Calculated properties

HfTiSb (space group I4/mmm); r²SCAN+rVV10; volume: 19.9 Å³ per atom
RbCuO2 (space group Cmcm, No. 63); r²SCAN+rVV10; volume: 18.9 Å³ per atom; vs experiment: volume = 19.50 Å³/atom (diffraction)
Sc3Ru3BAs2 (space group P-62m, No. 189); r2SCAN meta-GGA; density: 7.43 g/cm³; energy above competing phases: -37 meV/atom; cohesive energy: 5.79 eV/atom; states at Fermi level: 0.19 per eV per atom
WMo2O9 (space group Amm2, No. 38); r²SCAN+D4; formation energy: -2.11 eV per atom
LiCaP (space group P-62m, No. 189); GGA-PBE; density: 2.22 g/cm³; cohesive energy: 3.39 eV/atom
aluminum vanadate (space group Cmcm, No. 63); r2SCAN meta-GGA; magnetic moment: 0.00 μB per atom
BaAg2GeS4 (space group I-42m, No. 121); r²SCAN+rVV10; volume: 23.2 Å³ per atom; vs experiment: volume = 23.36 Å³/atom (diffraction)
antifluorite potassium sulfide, P = 2 GPa; GGA-PBE; volume: 31.5 Å³ per atom; vs experiment: K2S (Fm-3m) at ambient pressure: volume = 33.65 Å³/atom (diffraction)
NiAs-type magnesium selenide (space group P63/mmc, No. 194); GGA-PBEsol; density: 4.227 g/cm³; mean distance to the nearest neighbour: 2.728 Å; lattice constant a: 3.829 Å; lattice constant c: 6.390 Å; shortest distance from Mg to another atom: 2.728 Å; vs experiment: MgSe (rock salt, Fm-3m): density = 4.2 g/cm³
SrPdF4 (space group P42/mmc); r2SCAN meta-GGA; magnetic moment: 0.00 μB per atom
Cs2AgYCl6 (space group Fm-3m, No. 225); r²SCAN+rVV10 (remark: without LO-TO splitting); highest zone-center phonon: 305 cm⁻¹
ordered Sc0.75Al0.25N (space group P3m1, No. 156), fixed Ga3AlN4 cell; GW (G₀W₀@PBE); calculated smallest direct gap: 4.255 eV
CsNbI6 (space group F-43m, No. 216); r²SCAN+rVV10; density: 4.46 g/cm³; energy above competing phases: 48 meV/atom; cohesive energy: 2.85 eV/atom
Ba3ZrO5 (space group Immm, No. 71); HSE06 hybrid DFT; volume: 18.0 Å³ per atom
HfZrNb2N4 (space group P2/m); SevenNet-0 (machine-learned potential); shear modulus (Hill average): 65.71 GPa; Young's modulus (Hill average): 181.6 GPa
Y3Ni2Ge3Si (space group I41md, No. 109); r2SCAN meta-GGA; density: 6.10 g/cm³; energy above competing phases: 92 meV/atom; cohesive energy: 5.00 eV/atom; states at Fermi level: 0.49 per eV per atom
Cs2AgAsCl6 (space group Amm2); r²SCAN+rVV10; density: 3.78 g/cm³; cohesive energy: 3.02 eV/atom; states at Fermi level: 0.144 per eV per atom
cubic aluminum arsenide, (110) in-plane biaxial strain of +1.5%, no out-of-plane cell relaxation; GGA-PBEsol; lowest optical phonon at the zone centre (negative if imaginary): 339.9 cm⁻¹
wolframite-type magnesium tungstate; HSE06 hybrid DFT; calculated least direct gap: 4.94 eV; vs experiment: band gap = 4.06 eV (wolframite, monoclinic)
Ca3N (space group P-3m1, No. 164); r2SCAN meta-GGA; phonon-limited resistivity at 300 K along the best direction in r2SCAN: 5.77 μΩ cm; ratio of the highest to the lowest resistivity by direction in r2SCAN: 53.76; phonon-limited resistivity at 77 K by Ziman's formula in r2SCAN: 1.17 μΩ cm; rise of the phonon-limited resistivity with temperature at 300 K in r2SCAN: 0.38 % per K; Drude lifetime of the electrons at 300 K in r2SCAN: 80.9 fs; plasma energy in r2SCAN: 2.66 eV
potassium hexafluorophosphate (space group Fm-3m, No. 225); r²SCAN0; formation energy: -3.10 eV per atom; vs experiment: KPF6 (phase not stated): formation enthalpy = -2350.6 kJ/mol, or -3.0453 eV/atom
CsLaP4O12 (space group P21); r2SCAN meta-GGA; density: 3.28 g/cm³; energy above competing phases: -17 meV/atom; cohesive energy: 5.57 eV/atom
Cs2GeH6 (space group Fm-3m, No. 225); GGA-PBEsol; formation energy: -0.11 eV per atom
LiSrBi (space group P63/mmc, No. 194); HSE06 hybrid DFT; calculated band gap: 1.13 eV